Simulation summary

antifluorite Be2B in Fm-3m; DFT-PBE; E_form: 0.0 eV/atom; vs experiment: formation enthalpy -16.7 kcal/mol, or -0.241 eV/atom (298 K)
K2ZrAs2O6 in R-3m; r2SCAN, of the electrons alone, at long wavelengths; refractive index n: 1.863; birefringence δ: 0.289
breithauptite (NiSb) in P63/mmc, at 5 GPa; PET-OMat-S (machine-learned potential); V/N: 17 Å3/atom; vs experiment: NiSb (P63/mmc) at ambient pressure: volume 17.22 Å³/atom (diffraction)
Na2SbAsSe4 in P1; DD-RSH-CAM with spin-orbit coupling; theoretical band gap: 1.7 eV
Cu2WP2Cl2 in Fmm2, 2D sheet, 2 layers; SevenNet-0+D3(BJ) (machine-learned potential); cleavage energy: 0.5 J/m2
CsZnCl3 in P63/mmc; r2SCAN+rVV10; self-trapping energy of the hole polaron: 0.78 eV; energy of the self-trapped hole level above the valence band maximum: 2.69 eV
cubic InP in F-43m, -0.75% biaxial strain in the (111) plane; DFT-PBEsol; longitudinal wave speed cL in a polycrystal: 4.844 km/s; aggregate shear-wave velocity VS: 2.585 km/s; Debye temperature (elastic): 293.7 K; vs experiment: unstrained InP (F-43m): longitudinal speed of sound 4.99 km/s, transverse speed of sound 3.08 km/s; unstrained InP (zincblende, F-43m): Debye temperature 321 K (300 K)
BaOs4Sb12 (barium osmium antimonide) in Im-3; r2SCAN+rVV10; theoretical band gap: 0.0 eV; vs experiment: band gap 0 eV (filled skutterudite, a metal, no gap)